Computed values

sulvanite-type copper vanadium selenide, Se_i center | HSE | transition level below conduction band (0/-1): 1.02 eV
Sc3Sn (I4/mmm) | r²SCAN | absorption of a small sphere in water (400 to 700 nm): 19 μm²/μm³ | absorption of a small sphere in water (700 to 1350 nm): 6.1 μm²/μm³
Fe4SnAs12 (Im-3) | r²SCAN | mean Bader charge (Fe): 0.38 e | mean Bader charge (Sn): 0.77 e | mean Bader charge (As): -0.19 e
LaNi4In6 (I-42m) | r²SCAN | absorption of a small sphere in water (400 to 700 nm): 12 μm²/μm³ | absorption of a small sphere in water (700 to 1350 nm): 3.7 μm²/μm³
Ag7Te6F31 (P1) | r²SCAN | calculated least direct gap with spin-orbit coupling: 3.49 eV
Y3Rh7Pd2 (R-3m) | r²SCAN | mean Bader charge (Y): 1.76 e | mean Bader charge (Rh): -0.62 e | mean Bader charge (Pd): -0.47 e
cubic Ba2BiTaO6, at 2.5 GPa | revTPSS | calculated smallest direct gap: 2.501 eV [observed: Ba2BiTaO6 (R-3): band gap 3.2 eV (film, 40 nm, optical absorption)]
C12H16CdN2S8 (C2/m), +1.6% biaxial strain in the (010) plane | HSE06+D3(BJ) (remark: doubtful) | hole mass (harmonic mean over directions): 2.962 m_e
orthorhombic perovskite SrRuO3 (010) grown on cubic C (100) | r2SCAN+rVV10 | shortest distance across: 1.35 Å
face-centered cubic Au (111) grown on tetragonal SrMoO4 (112) | r2SCAN+rVV10 (remark: this method failed a lab check: work of separation) | work of separation: 0.530 J/m²
Sc2FeIr9 (P4/mmm) | r²SCAN | states at Fermi level with spin-orbit coupling: 0.88 per eV per atom | cohesive energy with spin-orbit coupling: 6.31 eV/atom
Nb2Al (I4/mmm) | HSE | density of states within about 0.2 eV of the Fermi level: 0.854 states/eV per atom | mean Fermi velocity: 3.341 10⁵ m/s
SiOF2 (P21) | r2SCAN + spin-orbit coupling | valence spin splitting: 9 meV | conduction spin splitting: 0.00 meV
CaPt2InSn (P21/m) | r²SCAN | mean Bader charge (Ca): 1.48 e | mean Bader charge (Pt): -1.30 e | mean Bader charge (In): 0.47 e | mean Bader charge (Sn): 0.66 e
Ho2Pd2In (P4/mbm) | r²SCAN | formation energy: -1.0 eV/atom
Sc5Re2C7 (Cmmm) | r²SCAN | electrons per atom (filled shells, Sc 3d): 1.8 | band centre from the Fermi level (filled shells, Sc 3d): -3.05 eV | electrons per atom (filled shells, Re 5d): 5.6 | band centre from the Fermi level (filled shells, Re 5d): -3.79 eV | electrons per atom (filled shells, C 2p): 3.3 | band centre from the Fermi level (filled shells, C 2p): -4.42 eV
monoclinic MoO2 (010) on an orthorhombic perovskite YScO3 (110) substrate | r2SCAN+rVV10 with HSE06 band edges (remark: this method failed a lab check: a barrier's change between two metals on one substrate) | electron barrier: 3.35 eV | hole barrier: 2.96 eV
Pd7Ge (Fm-3m) | PET-OMat-S (machine-learned potential) | volume: 15 Å³/atom
CaFeOTe (P21/m), +1% biaxial strain in the (001) plane | GGA-PBEsol | magnetic moment: 0.0 μB/atom
Sc3GaAlN5 (I4mm) | PET-MAD-S 1.6 (machine-learned potential) | volume: 10 Å³/atom
CuInZrSe3 (P21/m) | r²SCAN | electron density of states mass: 1.5 m_e | effective density of conduction states at 300 K: 4.7e+19 per cm³ | distance to the next conduction band: 0.19 eV | hole mass: 0.45 m_e | hole density of states mass: 0.44 m_e | effective density of valence states at 300 K: 7.3e+18 per cm³
a-Si36.1Ba4O26.9N32.9 | r2SCAN+rVV10 (remark: a learned potential made the glass) | harmonic heat capacity (100 K): 0.190 J/(g K) | harmonic heat capacity (150 K): 0.313 J/(g K) | harmonic heat capacity (200 K): 0.422 J/(g K) | harmonic heat capacity (250 K): 0.517 J/(g K) | harmonic heat capacity (300 K): 0.597 J/(g K) | harmonic heat capacity (400 K): 0.718 J/(g K)
NbFeGe (P-62m) | r²SCAN | electrons per atom (filled shells, Ge 4p): 3.1 | band centre from the Fermi level (filled shells, Ge 4p): -4.13 eV
3R-molybdenum ditelluride, holes in the valence band | HSE06 + spin-orbit coupling | highest power factor over relaxation time (300 K): 12 ×10¹⁰ W/(m K² s) | highest power factor over relaxation time (600 K): 26 ×10¹⁰ W/(m K² s) | highest power factor over relaxation time (900 K): 46 ×10¹⁰ W/(m K² s)